Laboratory data

Experiment gives Fe2B (CuAl2 type, I4/mcm, Z = 4) a cell volume V of 110.9 Å³.

Experiment gives C10H9I2N2O (P-1, Z = 2, 273 K, diffraction) a cell volume V of 662.4 Å³.

Experiments find that HgO (trigonal, P3121, 6 atoms per cell) has a cell volume V of 96.19 Å³.

Experiment gives GdPt2Sn (P63/mmc, 8 atoms per cell, X-ray diffraction) a cell volume V of 161.2 Å³.

Experiment gives RbLaS2 (R-3m, hexagonal axes, Z = 3, 293 K, diffraction) a cell volume V of 366.5 Å³.

Experiment gives C14H16Cl2PtS2 (P-1, 35 atoms per cell, 150 K, diffraction) a cell volume V of 400.3 Å³.

Experiment gives CeFeGe3 (I4mm, 10 atoms per cell) a cell volume V of 186.8 Å³.

Experiment gives CdSe (zincblende, F-43m, Z = 4, 300 K) a cell volume V of 224.8 Å³.

Experiments find that C16H6AuCuF10N2 (P1, Z = 1, 173 K, diffraction) has a cell volume V of 441.2 Å³.

Experiment gives YIr (Pm-3m, Z = 1, diffraction) a cell volume V of 39.3 Å³.

Experiment gives TlBa2Ca2Cu3O9 (tetragonal, P4/mmm, Z = 1) a cell volume V of 234.2 Å³.

Experiment gives LaCuTeS (P21/c, 16 atoms per cell, 153 K, diffraction) a cell volume V of 375.3 Å³.